Simulation summary

Q: What does r²SCAN+rVV10 with HSE06 band edges give for a Se monovacancy (VSe) in MgAl2Se4 (R-3m) (site 6c at 0 0 0.3, in the growth that favours it most) (remark: further charges may be stable)?
A: The ΔEf(q = +2) with the Fermi energy at the VBM is -0.38 eV, the ΔEf(q = +1) with the Fermi energy at the VBM is 0.29 eV and the ΔEf(q = 0) with the Fermi energy at the VBM is 1.14 eV.

Q: What does r²SCAN+U give for A-site-ordered perovskite PrCu3Fe4O12?
A: The cv at 298 K is 0.510 J/g·K.

Task: estimate the r²SCAN+rVV10 result for P6/mmm SrPd5(11-21) on C2/m Nb6C5(11-1).
Answer: interfacial work of separation 3.82 J/m^2, minimum interfacial distance 2.08 Å and ΔΦ (SrPd5 relative to Nb6C5) 0.449 eV

Q: What does HISS give for NiPt (P2/m) (+1% uniaxial strain along [001])?
A: The computed band gap Eg is 0.0 eV.
Experiment gives unstrained Pt0.5Ni0.5 (alloy, disordered fcc, Fm-3m) a band gap of 0 eV (a metal, no gap).

Q: What does r2SCAN give for delta-ZrH2?
A: The ε2^inter(3 eV) is 9.6 and the ε2^inter(5 eV) is 9.2.

Task: estimate the r2SCAN result for Zr6RhAu5 (C2/m).
Answer: density of states at the Fermi level 0.59 per eV per atom

Task: estimate the r²SCAN+DMFT at 600 K with a fixed double counting, paramagnetic result for DyCr2Si2C (P4/mmm) (remark: 4f levels left out; 4f moments left out).
Answer: DMFT gap in the paramagnetic phase 0.0 eV, DMFT mass enhancement 1/Z 1.48, γ_DMFT per f.u. 15.8 mJ/(mol K²), largest single-axis instantaneous local moment from dynamical mean-field theory 1.91 μ_B and largest long-time local moment (z component, paramagnetic DMFT) 0.47 μ_B

Q: What does r2SCAN give for Y3In4 (Immm)?
A: The partial DOS of Y 4d states at EF per eV and Y atom is 0.78, the partial DOS of In 5s states at EF per eV and In atom is 0.020 and the partial DOS of In 5p states at EF per eV and In atom is 0.23.

Q: What does r2SCAN give for a neutral C-on-Al antisite defect (CAl) (15-fold site) in Ta3CrAl2C2 (P3m1) (32-atom cell)?
A: The mean outward relaxation of the nearest neighbours around the defect is 0.001 Å and the greatest distance moved by any host atom is 0.071 Å.

Q: What does r2SCAN give for YIn6HfO12 (R-3)?
A: The volume per atom is 14 Å³/atom.

Q: What does r²SCAN+rVV10 give for Rb2VSe3 (C2/m)?
A: The dNN(V–Se) is 2.27 Å and the dNN(Rb–Se) is 3.37 Å.

Task: estimate the r2SCAN result for LaZnPO (P4/nmm) (at 600 K).
Answer: intragrain lattice thermal conductivity along a for a grain size of 100 nm 4.0 W/(m·K), b-axis κph within one 100 nm crystallite 4.0 W/(m·K) and lattice thermal conductivity along the c axis within a single 100 nm grain 1.1 W/(m·K)

Task: estimate the r2SCAN result for Fe3Al9Si (P63/mmc).
Answer: partial DOS of Fe 3d states at EF per eV and Fe atom 0.93, partial DOS of Al 3p states at EF per eV and Al atom 0.16 and partial DOS of Si 3p states at EF per eV and Si atom 0.15

Q: What does r²SCAN with spin–orbit coupling give for SrPdF4 (I4/mcm) (remark: The undoped crystal's own electrons and holes change the coefficient by 10 μV/K or more up to 10¹⁸ per cm³ at 900 K, and the second set's often at heavier doping and lower temperature too. Those values hang on the gap, and on giving electrons and holes the same relaxation time. r2SCAN usually makes a gap too narrow. HSE06 gives these bands a gap of 3.58 eV; The holes are so heavy that they may hop rather than move in bands, which the calculation assumes)?
A: The thermopower S (undoped, T = 900 K) is -878 μV/K.

Task: estimate the r²SCAN with spin–orbit coupling result for Rb2AgCaCl5 (Cmc21).
Answer: bandgap (r2SCAN, SOC included) 3.60 eV

Task: estimate the r2SCAN result for TaV4W (F-43m).
Answer: average Bader volume of Ta 16.6 Å³, average Bader volume of V 12.2 Å³ and average Bader volume of W 21.5 Å³

Q: What does r2SCAN give for SrPt3 (R-3m)?
A: The C11 is 229 GPa, the C12 is 108 GPa, the C13 is 104 GPa, the C33 is 265 GPa, the C44 is 60.8 GPa and the C14 is 12.6 GPa.

Q: What does r2SCAN give for the (10-14) facet of Li12Ca2La2Te3 (R-3m)?
A: The surface formation energy is 0.5 J/m^2.

Q: What does r2SCAN give for Sr3Si5 (P-62m)?
A: The Sr-site Vzz is 3.08 ×10²¹ V/m², the η of the EFG at Sr is 0.24, the Sr quadrupolar coupling constant CQ (absolute value) is 22.7 MHz and the highest NQR transition frequency for Sr is 3.76 MHz.

Q: What does r²SCAN with HSE06 band edges give for a Sc monovacancy (VSc) in BaPr2Sc2O7 (P42/mnm) (in the growth that favours it most)?
A: The ΔEf(q = -3) with the Fermi energy at the VBM is 9.41 eV.

Q: What does MACE-MPA-0 (machine-learned potential) give for BaBeSnO4 (Cm)?
A: The lowest optical phonon frequency at Γ (imaginary shown as negative) is -56.44 cm-1.

Q: What does r2SCAN give for the (1 1 1) facet of cubic double perovskite Sr2CrReO6 (half a layer of Cr termination above SrO3)?
A: The Cr magnetic moment (topmost sites, within atomic spheres) is 2.13 μ_B and the Re magnetic moment (topmost sites, within atomic spheres) is 0.49 μ_B.

Q: What does r²SCAN+rVV10 give for CaZrSb (I4/mmm)?
A: The ε′(633 nm) is 3.3 and the imaginary part of the dielectric function at 633 nm is 7.8.

Q: What does rVV10 give for CV2 (P-3m1) (-1.2% uniaxial strain along [11-20])?
A: The volume per atom is 11 Å³/atom.
Experiment gives unstrained CV2 (Pbcn) a volume of 10.99 Å³/atom (diffraction).